{"compound": "ordered InAs0.5Sb0.5", "space_group": "No. 26", "method": "mBEEF", "computed band gap Eg [eV]": 0.00, "experimental value": "InAs0.5Sb0.5 (alloy, zinc blende, F-43m): band gap = 0.11 eV (film, 5 K, magneto-infrared transmission)"}
{"compound": "UBiSb", "space_group": "No. 129", "method": "r²SCAN+rVV10", "crystallographic density Dx [g/cm3]": 10.8}
{"compound": "LaCo2Ni3", "space_group": "No. 51", "method": "DFT-r2SCAN", "second-order elastic constant C11 [GPa]": 202, "second-order elastic constant C12 [GPa]": 86.5, "second-order elastic constant C13 [GPa]": 89.6, "second-order elastic constant C22 [GPa]": 269, "second-order elastic constant C23 [GPa]": 63.6, "second-order elastic constant C33 [GPa]": 166}
{"compound": "Co5Al3", "space_group": "No. 65", "method": "DFT-r2SCAN", "n(Co 3d) per atom summed over filled states": 7.9, "occupied Co 3d band center relative to the Fermi level [eV]": -2.40, "n(Al 3p) per atom summed over filled states": 2.5, "occupied Al 3p band center relative to the Fermi level [eV]": -4.25}